Calculated properties

the 4H polytype of SiC containing 10^16.7 Sc dopant atoms/cm³ after growth at 1550 °C in a 10^−1 bar hydrogen ambient with anion share 1 was studied in VASP (PBEsol) (remark: hydrogen from H2 or its compound with the anion, whichever gives it the lower chemical potential; in holes, at the solubility limit), where its log10 of the doping limit per cm³ equals 14.85.

BaZnPo2 in I4/mcm was studied in r²SCAN with spin-orbit coupling, where its inversion energy by r2SCAN (negative if inverted) equals 0.31 eV.

L10 TiGa in P4/mmm was studied in DFT-PBEsol, where its elastic constant C13 equals 97.75 GPa, its elastic constant C33 equals 200.3 GPa, its elastic constant C44 equals 117.6 GPa, its Drude plasma energy (mean over directions) equals 4.964 eV, its Drude plasma energy (in the basal plane) equals 5.248 eV and its Drude plasma energy (along c) equals 4.339 eV.

Ti2Sb in I4/mmm was studied in DFT-r2SCAN, where its largest atomic moment equals 0.58 μB, its magnetisation equals 0.00 T and its size of the spin polarisation at Fermi level equals 0.0 %.

Na2Zn(N3)4 in C2/m was studied in DFT-HSE06, where its calculated least direct gap equals 4.04 eV.

Li5Cr7Mo4O19 in P1 was studied in r²SCAN+U, where its volume equals 10.1 Å³/atom.

A substitutional P impurity at the S site in rock-salt barium sulfide in Fm-3m (1 in 16) was studied in DFT-PBEsol, where its largest spin moment on one atom equals 0.287 μB.

K2SnI4 in C2/m (gap: HSE06, wavelength: 589, thickness: 500) was studied in r²SCAN with independent particles and HSE06's gap, where its spread of the onset of absorption between polarisations equals 1.15 eV, its absorption coefficient at 589 nm equals 0.00 per μm, its limiting solar efficiency of a film 500 nm thick equals 8.7 % and its electronic permittivity by independent particles equals 3.74.

BeZn2S3 in P3m1 was studied in DFT-PBEsol (remark: without LO-TO splitting), where its top optical phonon equals 586 cm-1.

A two-dimensional crystal of Ga3SeS2 in C2/m (1 layer) was studied in PBE+D3(BJ), where its surface electron affinity equals 3.87 eV.

Within LAK, YHg in Pm-3m (on the lattice of YZn) is found to have a density of states within about 0.2 eV of the Fermi level of 0.704 states/eV per atom and a mean Fermi velocity of 5.147 10⁵ m/s.

A two-dimensional crystal of ZnSn3O4 in I4mm (2 layers) was studied in PET-OMat-S+D3(BJ) (machine-learned potential), where its cleavage energy equals 0.42 J/m2.

Hg3Ge2O5 in C2 was studied in r²SCAN with independent particles and HSE06's gap, at long wavelengths, where its long-wave birefringence by independent particles equals 0.829 and its long-wave refractive index by independent particles equals 2.41.

fluorite-type SrCl2 in Fm-3m (+1% biaxial strain in the (110) plane) was studied in DFT-PBEsol (remark: without LO-TO splitting), where its top optical phonon equals 180 cm-1.

Within DFT-r2SCAN, BaAl4 in I4/mmm (at 8 GPa) is found to have a lattice constant a of 4.366 Å, a lattice constant c of 10.99 Å, a density of 3.887 g/cm³, a mean distance to the nearest neighbour of 2.753 Å, a shortest distance from Ba to its first shell of neighbours of 3.347 Å and a longest distance from Ba to its first shell of neighbours of 3.510 Å. As measured, BaAl4 (I4/mmm) at ambient pressure has a density of 3.54 g/cm³ (X-ray density). As measured, BaAl4 (body-centred tetragonal BaAl4 type, I4/mmm) at ambient pressure has a = 4.566, c = 11.278 Å.

A sheet of Ca2CuO2Br2 in I4/mmm (3 layers) was studied in r²SCAN+D3(BJ), where its cleavage energy equals 0.33 J/m2.